First-principles data

We ran r2SCAN+rVV10 on K2Pa2USe6 (C2/m) and found that its volume per atom is 32.2 Å³/atom.
We ran DFT (PBEsol) on Ti3Cu2NiGaAl2 (Amm2, no. 38) and found that its volume per atom is 14.0 Å³/atom.
We ran DFT (PBEsol) on Pt2Rh3Au4 (Fmm2, no. 42) and found that its volume per atom is 15.4 Å³/atom.
We ran r2SCAN meta-GGA on Pt4Sn12Bi (Im-3, no. 204) and found that its volume per atom is 25.4 Å³/atom.
We ran r2SCAN meta-GGA on Heusler Ru2NbAl and found that its volume per atom is 14.6 Å³/atom. When it is measured, the volume is 14.43 Å³/atom (diffraction).
When YIrSb (Pnma) is calculated with r2SCAN meta-GGA, the volume per atom is 21.2 Å³/atom.
When Pb4SiGe3 (Pmm2) is calculated with DFT-LDA, the volume per atom is 29.1 Å³/atom.
When Hf5TaC6 (C2/m, no. 12) is calculated with r2SCAN meta-GGA, the volume per atom is 12.2 Å³/atom.
We ran r2SCAN+rVV10 on RbTlGeOSe2 (C2/m, no. 12) and found that its volume per atom is 27.7 Å³/atom.
When ZrNi4In (F-43m, no. 216) is calculated with MACE-MPA-0 (machine-learned potential), the volume per atom is 13.9 Å³/atom.
When Ca2(CN2)I2 (C2/m, no. 12) is calculated with r2SCAN+rVV10, the volume per atom is 25.3 Å³/atom.
We ran DFT (PBEsol) on SrCa2MoN4 (Pmn2_1, no. 31) and found that its volume per atom is 17.0 Å³/atom.
We ran SevenNet-0 (machine-learned potential) on Cr3NbHf2N6 (P3m1, no. 156) (under 2.5 GPa pressure) and found that its volume per atom is 10.1 Å³/atom.
When CuGaSeS (Cc, no. 9) is calculated with HSE06 hybrid DFT, the volume per atom is 20.5 Å³/atom.
When CrSiTeO7 (P-1, no. 2) is calculated with r2SCAN+rVV10, the volume per atom is 12.4 Å³/atom.
We ran r2SCAN meta-GGA on Ta3N4 (Cmmm, no. 65) and found that its volume per atom is 11.5 Å³/atom.
When ScPtP (P-6m2, no. 187) is calculated with r2SCAN meta-GGA, the volume per atom is 17.0 Å³/atom.
We ran r2SCAN meta-GGA on ZrFe3 (Pm-3m, no. 221) and found that its volume per atom is 14.1 Å³/atom.
When Sn3Ge2SiN8 (R3m, no. 160) (under 1.5 GPa pressure) is calculated with HSE06 hybrid DFT, the volume per atom is 11.0 Å³/atom.
When MnIrZn4 (Cmcm, no. 63) is calculated with r2SCAN meta-GGA, the volume per atom is 13.8 Å³/atom.
When Rb2K3AgO2Te (Pmm2, no. 25) ((100) in-plane biaxial strain of +3%) is calculated with MACE-MPA-0 (machine-learned potential), the volume per atom is 33.9 Å³/atom.
When AuNi2InSn4 (P-3m1) is calculated with PET-MAD-S 1.6 (machine-learned potential), the volume per atom is 20.6 Å³/atom.
When ordered La2Se1.5S1.5 (P-1, no. 2) (SL with (m, n) = (2, 2)) is calculated with r2SCAN meta-GGA, the volume per atom is 28.9 Å³/atom.
We ran PET-MAD-S 1.6 (machine-learned potential) on MgYAu2Cd2 (P-3m1, no. 164) and found that its volume per atom is 21.0 Å³/atom.
We ran optB88-vdW on LiSrAlF6 (P-31c, no. 163) and found that its volume per atom is 12.8 Å³/atom.
We ran HISS on orthorhombic CsPbBr3 (Pnma, no. 62) and found that its volume per atom is 38.5 Å³/atom. In experiments on it, the volume is 39.83 Å³/atom (diffraction).
When CoGe2 (Cmce, no. 64) ((100) in-plane biaxial strain of +4.5%) is calculated with MACE-MPA-0 (machine-learned potential), the volume per atom is 15.4 Å³/atom.
We ran CHGNet 0.3.0+D3(BJ) (machine-learned potential) on LaIBr2 (Cmc21) (-1% uniaxial strain along [100]) (remark: doubtful: it relaxed to a cell whose proportions differ from the given one's by over 8%) and found that its volume per atom is 32.5 Å³/atom.
We ran r2SCAN meta-GGA on NaY11Zr3TcO24 (P1, no. 1) and found that its volume per atom is 14.6 Å³/atom.
We ran MACE-MPA-0 (machine-learned potential) on Co5Pd4Ni (P3m1) and found that its volume per atom is 12.9 Å³/atom.
When Co3CuGa4 (P4/mmm, no. 123) is calculated with r2SCAN meta-GGA, the volume per atom is 12.0 Å³/atom.
When KZrO3 (C2/m, no. 12) is calculated with rev-vdW-DF2, the volume per atom is 14.5 Å³/atom.